Calculated properties

* rhombohedral Hf₂O(SO₄)₃ in R3̄c: r²SCAN optical dielectric constant 2.90, lowest optical phonon frequency ω_opt(Γ) 61 cm⁻¹, ω_max(Γ) with LO–TO splitting 1249 cm⁻¹
* BiInS in Pnma: r2SCAN+rVV10 shortest In–S bond length 2.53 angstrom, shortest Bi–In bond length 2.87 angstrom
* BaAs2S4 in P21/c: r2SCAN+rVV10 occupied S 3p band center relative to the valence band maximum -2.50 eV
* tetragonal AgGa₄AlS₈ in P4̄2m, constrained to the AgGa₄AlSe₈ lattice: GGA-PBEsol softest optical mode frequency at q = 0 (negative if unstable) 47.14 cm⁻¹
* hexagonal BaPt₃B₂ in P6/mmm: PET-MAD-S 1.6 (machine-learned potential) softest optical mode frequency at q = 0 (negative if unstable) -58.72 cm⁻¹
* hexagonal Y₃FeAl₅ in P6̄2m: GGA-PBEsol (remark: not the ground state) mean atomic volume 20 Å³ per atom
* orthorhombic Cd₂ZnSe₃ in Cmc2₁, (110)-oriented surface, thickness t = 4.1 Å: GAM (remark: doubtful: it includes the strain energy of another functional's geometry) surface energy σ 0.2 J/m2
* triclinic CuV₆O₁₅ in P1: r2SCAN+U theoretical density 3.86 g/cc, formation energy with respect to competing phases 17 meV/atom, total density of states (TDOS) at E_F 0.21 per eV per atom
* LiMgBrCl2 in P21/m: r2SCAN+rVV10 n-type DOS effective mass 0.39 mₑ, effective density of states in the conduction band at 300 K 6e+18 per cm³, gap to the next-higher conduction band 0.82 eV, hole effective mass 2.7 mₑ, hole DOS mass m_dh 6.2 mₑ, effective density of states at the valence band edge at 300 K 3.8e+20 per cm³
* Ru2WGa in P4/mmm: r²SCAN shear modulus G 118 GPa, Young's modulus E 309 GPa, Poisson ratio (ν) 0.31, theoretical density 13.5 g/cc, bulk modulus 276 GPa, universal anisotropy factor A_U 0.82
* monoclinic ordered CdHf₀.₅Zr₀.₅N₂ in P2/m, constrained to the Mg₂HfZrN₄ lattice: PET-MAD-S 1.6 (machine-learned potential) modulus of rigidity (Hill average) 132.9 GPa, aggregate Young's modulus Y (VRH) 347.3 GPa, Voigt-Reuss-Hill Poisson ratio ν_VRH 0.307, isotropic aggregate V_P 6.872 km s⁻¹, v_t (polycrystal) 3.627 km s⁻¹, elastic-constant Debye temperature T_D 537.7 K
* monoclinic Ag₃PdF₇ in Cm: r²SCAN spontaneous polarization P_s 8.9 μC/cm2, upper limit of the energy barrier to polarisation reversal 24.4 meV/atom, upper bound on the polar well depth 24.4 meV/atom, upper bound on the theoretical polarization switching field 75.4 MV/cm, E_nonpolar − E_polar 24.4 meV/atom
* Sn (110) [I4₁/amd] deposited on ZnAs (001) [Pbca]: r2SCAN+rVV10 minimum distance across the interface d_min 2.61 angstrom, potential step due to the interface dipole -0.02 eV
* orthorhombic RaRhCuH₆ in Pbcm: r²SCAN theoretical density 6.39 g/cc, formation energy with respect to competing phases -9 meV/atom, cohesion energy 3.12 eV atom⁻¹
* Cs2ScV3F12 in R-3m: r2SCAN with spin–orbit coupling vanadium orbital moment m_orb for S ∥ c -0.022 μB, V orbital moment for magnetization along the a axis -0.039 μB
* trigonal CaInVF₆ in P312: GGA-PBEsol softest optical mode frequency at q = 0 (negative if unstable) 50.09 cm⁻¹
* rhombohedral ordered Cd₀.₅Mg₀.₅S₀.₇₅Se₀.₂₅ in R3m: r²SCAN formation enthalpy -1.2 eV atom⁻¹
* orthorhombic ScNiSn₂ in Cmcm: r²SCAN number of electrons in occupied 5p states per Sn atom 2.9, occupied Sn 5p band centre relative to E_F -3.77 eV
* rocksalt NiO: r2SCANh theoretical E_g (direct) 4.38 eV, theoretical density 6.88 g/cc, formation energy with respect to competing phases -117 meV/atom [expt.: density 6.67 g/cm³ (bunsenite); NiO (R-3m): band gap 3.5 eV (4 K, optical reflectivity)]
* Ru5Co2 in C2/m, spins parallel: AM05 theoretical bandgap 0.0 eV
* rhombohedral Ag₃MnF₈ in R3̄: r2SCAN+U theoretical insulating-spin bandgap 2.42 eV
* tetragonal O in P4₂/mnm: r2SCAN+D3(BJ) softest optical mode frequency at q = 0 (negative if unstable) -38.78 cm⁻¹
* rhombohedral Li₂PbIrO₆ in R3: r²SCAN formation enthalpy -1.2 eV atom⁻¹
* tetragonal V₅Mn₂Zn₃ in P4/mmm: r²SCAN formation enthalpy -0.1 eV atom⁻¹